{"compound": "double perovskite Ba2MgO6W", "system": "Mg_Ba center", "method": "r2SCAN with HSE06 band edges", "unpaired electrons (charge +2)": 0.00, "unpaired electrons (charge +1)": 1, "unpaired electrons (charge 0)": 0.00}
{"compound": "BaNbO7SrTa", "space_group": "No. 8", "method": "the study of doping limits (r2SCAN, against HSE06's band edges)", "n-type doping limit below the conduction-band bottom [eV]": -0.83}
{"compound": "Ti3VSi2", "space_group": "Cmmm", "method": "r²SCAN", "density [g/cm³]": 4.749, "mean distance to the nearest neighbour [Å]": 2.632, "lattice constant a [Å]": 3.945, "lattice constant b [Å]": 12.51, "lattice constant c [Å]": 3.552, "mean distance from the V site to its 12 nearest neighbours [Å]": 2.730}
{"compound": "CErF2Tb", "space_group": "No. 156", "method": "r²SCAN", "mean electron effective mass [electron masses]": 0.55}
{"compound": "Sc2Rh5GeSi2", "space_group": "P4/mbm", "method": "r²SCAN", "electrons per atom (filled shells, Ge 4p)": 2.8, "band centre from the Fermi level (filled shells, Ge 4p) [eV]": -4.06, "electrons per atom (filled shells, Si 3p)": 2.7, "band centre from the Fermi level (filled shells, Si 3p) [eV]": -4.94}
{"compound": "Mg14MnO16Zn", "space_group": "No. 123", "method": "HSE", "sizes of the largest moments within atomic spheres (Mn) [μB]": 4.16}
{"compound": "O6RuSr2Ta", "space_group": "No. 12", "system": "(11-2) face", "method": "r²SCAN", "surface energy [J/m²]": 1.46}
{"compound": "TlScSe2", "space_group": "P63/mmc", "method": "HSE", "calculated band gap [eV]": 1.10}
{"compound": "melt-quenched amorphous Ta18Nb6.9La5.1O70", "method": "r2SCAN+rVV10", "remark": "a learned potential made the glass; this method failed its lab check; its conductivities tend to be low", "Allen-Feldman thermal conductivity (600 K) [W/(m K)]": 0.767}
{"compound": "HoPt", "space_group": "No. 63", "method": "r²SCAN", "remark": "4f moments left out", "net magnetic moment [μB per atom]": 0.00}
{"compound": "AgCl6NaZn2", "space_group": "No. 15", "method": "HSE", "calculated least direct gap [eV]": 4.26, "calculated band gap with spin-orbit coupling [eV]": 4.14}
{"compound": "stannite-type Cu2GeSe4Zn", "method": "r²SCAN", "volume [Å³ per atom]": 21.8, "expt.": "volume = 21.73 Å³/atom (diffraction)"}
{"compound": "PSe3TeY", "space_group": "No. 2", "method": "HSE", "calculated least direct gap [eV]": 1.40, "calculated band gap with spin-orbit coupling [eV]": 1.19, "calculated least direct gap with spin-orbit coupling [eV]": 1.36}
{"compound": "DyIrSi", "space_group": "Pnma", "method": "r²SCAN", "nearest neighbours (Ir–Si) [Å]": 2.46, "nearest neighbours (Dy–Si) [Å]": 2.94}
{"compound": "Cr2Si2Sm", "space_group": "No. 139", "method": "r²SCAN", "plasma frequency [eV]": 3.05, "rms Fermi velocity [×10⁵ m/s]": 3.76, "resistivity times mean free path [×10⁻¹⁶ Ω m²]": 21.6, "lowest plasma frequency [eV]": 2.63, "highest plasma frequency [eV]": 3.24, "resistivity times mean free path along best axis [×10⁻¹⁶ Ω m²]": 19.8}
{"compound": "melt-quenched amorphous InGeTe (atomic ratio In:Ge:Te = 19:49:32)", "method": "r2SCAN+rVV10", "remark": "a learned potential made the glass", "harmonic heat capacity (500 K) [J/(g K)]": 0.250, "harmonic heat capacity (600 K) [J/(g K)]": 0.251}
{"compound": "BCu2Ir3Mg3", "space_group": "No. 189", "method": "r²SCAN", "resistivity times mean free path along worst axis [×10⁻¹⁶ Ω m²]": 22.3}
{"compound": "Co6MnSn3Zr2", "space_group": "No. 71", "method": "HSE", "net magnetic moment [μB per atom]": 0.97}
{"compound": "Li8Pb", "space_group": "I4/mmm", "method": "r²SCAN", "volume [Å³ per atom]": 20.1}
{"compound": "Mo2TiV2", "space_group": "No. 63", "method": "r²SCAN", "magnetisation [T]": 0.041, "spin polarisation at Fermi level [%]": 2}
{"compound": "Mg6RuGa2", "space_group": "P-62m", "method": "r²SCAN", "states at the Fermi level [per eV per atom]": 0.28}
{"compound": "Hg3Se4Tl2", "space_group": "No. 15", "method": "rev-vdW-DF2", "volume [Å³ per atom]": 28.4, "expt.": "volume = 27.26 Å³/atom (293 K, diffraction)"}
{"compound": "Ba2CaSr3Te6", "space_group": "No. 12", "method": "HSE", "calculated least direct gap [eV]": 2.47, "calculated band gap with spin-orbit coupling [eV]": 2.02, "calculated least direct gap with spin-orbit coupling [eV]": 2.19}
{"compound": "NbS5TeW2", "space_group": "No. 8", "method": "HSE06+D3(BJ)", "formation energy [eV per atom]": -0.94}
{"compound": "C10H16Cl2N2O4", "space_group": "No. 14", "method": "r2SCAN+rVV10", "energy above hull [meV/atom]": 262, "cohesive energy [eV/atom]": 4.43, "density [g/cm³]": 1.53}
{"compound": "B2CaLi4O6", "space_group": "No. 58", "method": "r²SCAN", "strongest infrared line [cm-1]": 1232, "strongest infrared line's intensity [km/mol]": 1742, "total infrared intensity [km/mol]": 8048, "highest polar longitudinal frequency [cm-1]": 1394}
{"compound": "amorphous Si75Y25 oxynitride with 40% N", "method": "r2SCAN+rVV10", "remark": "a learned potential made the glass; this method failed its lab check; its conductivities tend to be low", "Allen-Feldman thermal conductivity (100 K) [W/(m K)]": 0.384, "Allen-Feldman thermal conductivity (150 K) [W/(m K)]": 0.555, "Allen-Feldman thermal conductivity (200 K) [W/(m K)]": 0.681, "Allen-Feldman thermal conductivity (250 K) [W/(m K)]": 0.775, "Allen-Feldman thermal conductivity (400 K) [W/(m K)]": 0.941, "Allen-Feldman thermal conductivity (500 K) [W/(m K)]": 1.00}
{"compound": "CoLaO6Te", "space_group": "No. 163", "method": "r2SCAN+U", "net magnetic moment [μB per atom]": 0.00}
{"compound": "Mo3Cr3Ga2", "space_group": "Pmm2", "method": "r²SCAN", "states at the Fermi level per eV per atom of its element (Mo 4d)": 0.53, "states at the Fermi level per eV per atom of its element (Cr 3d)": 0.56, "states at the Fermi level per eV per atom of its element (Ga 4s)": 0.014, "states at the Fermi level per eV per atom of its element (Ga 4p)": 0.12}
{"compound": "RaMnO2", "space_group": "P3121", "method": "HSE", "sizes of the largest moments within atomic spheres (Mn) [μB]": 3.85}
{"compound": "GaGeHSr", "space_group": "No. 156", "method": "r²SCAN", "refractive indices for light polarised (across c)": 3.888, "refractive indices for light polarised (along c)": 3.161}
{"compound": "Ge2LaMnSc", "space_group": "No. 119", "method": "r²SCAN", "field gradient Vzz (La) [×10²¹ V/m²]": -2.10, "field gradient's asymmetry (La)": 0.00, "quadrupole coupling size (La) [MHz]": 10.5, "highest NQR line (La) [MHz]": 2.24, "field gradient Vzz (Sc) [×10²¹ V/m²]": -1.12, "field gradient's asymmetry (Sc)": 0.00}